DFT results

According to PBEsol+DMFT, the CrP2(100) surface (C2/m, No. 12) (film thickness 10.6 Å) has an electronic specific heat coefficient Cel/T of 4.245 mJ/(mol K²).
At the PBEsol+DMFT level, NbAs (Cmcm, No. 63) shows an electronic specific heat coefficient Cel/T of 2.218 mJ/(mol K²). In experiments on NbAs (I41md), the Sommerfeld coefficient is 0.09 mJ/(mol K²) (below 7 K, by thermal relaxation calorimetry, on three single crystals together).